The first ionization potential of the lithium atom is 5.39 eV. The measured first ionization potential of beryllium is 9.32 eV. Boron's first ionization potential is 8.30 eV. For carbon, the first ionization potential is 11.26 eV. The measured first ionization potential of nitrogen is 14.53 eV. Oxygen's first ionization potential is 13.62 eV. Fluorine has a first ionization potential of 17.42 eV. The first ionization potential of neon is 21.56 eV. The first ionization potential of sodium is 5.14 eV. The first ionization potential of the magnesium atom is 7.65 eV.